Simulation summary

YMn2Ga5 (I4/mmm) / r2SCAN / intraband plasma frequency 3.54 eV / v_F,rms 5.29 ×10⁵ m/s / figure of merit ρ_0λ 22.1 ×10⁻¹⁶ Ω m² / lowest free-carrier plasma energy 2.55 eV / ħω_p (max) 3.95 eV / resistivity–mean free path product along the best axis 18.3 ×10⁻¹⁶ Ω m²
AlMg3Pt2 (No. 227) / r2SCAN / σ_abs/V for a small spherical nanoparticle in water at λ = 400–700 nm 18 μm²/μm³ / σ_abs/V for a small spherical nanoparticle in water at λ = 700–1350 nm 6.0 μm²/μm³
Ba4O6Rh (No. 139) / r2SCAN / T_C 123 K / mean-field ordering temperature 481 K / Curie–Weiss temperature 481 K / magnon band width 637 meV
HI2Y (No. 194) / SCAN+rVV10 (remark: doubtful: it includes the strain energy of another functional's geometry) / heat of formation -1.6 eV/atom
SbSiTe3 (No. 148) / DD-RSH-CAM / bandgap calculated with the DD-RSH-CAM functional 0.71 eV; vs experiment: band gap = 0.6 eV (powder, optical absorption edge)
wurtzite BeS / r2SCAN / heat of formation -1.2 eV/atom; vs experiment: BeS (zincblende, F-43m): formation enthalpy = -56 kcal/mol (298.15 K, solution calorimetry)
RuAl (110)/rock salt-type BaO (001) / r2SCAN+rVV10 / interface spacing 2.43 angstrom
Cl3O6Pr3W (No. 176) / r2SCAN / cell volume per atom 16 Å3/atom
BrEu2H3 (No. 164), 300 K / r2SCAN / intragrain lattice thermal conductivity along a for a grain size of 100 nm 2.5 W/m-K / b-axis lattice thermal conductivity of a single 100 nm grain 2.5 W/m-K / grain-interior phonon thermal conductivity parallel to c at 100 nm grain size 2.1 W/m-K
Ca2FeO6Os (No. 29) / r2SCAN+U / ρ 6.15 g/cm3 / energy relative to competing phases 9 meV/atom
CoLa8Pd3 (No. 166) / MACE-MPA-0 (machine-learned potential) (remark: doubtful: it relaxed to a cell whose proportions differ from the given one's by over 8%) / elastic modulus C44 15.71 GPa / highest phonon frequency at q = 0 for the cell used in the calculation 133.6 1/cm / VRH Poisson's ratio 0.340 / longitudinal sound velocity v_l (polycrystalline) 2.652 km/s / polycrystalline transverse sound velocity 1.306 km/s / Θ_D (elastic) 136.4 K
Sr0.5Ba1.5Ti6O13 (No. 12), random substitutional alloy / r2SCAN+U / alloy formation energy relative to the end members 0.7 meV/atom / symmetric Margules parameter W 0.037 eV per shared site / spin magnetisation per atom 0.00 μ_B/atom / ρ 4.63 g/cm3 / excess volume over the linear Vegard interpolation between end members 0.0 %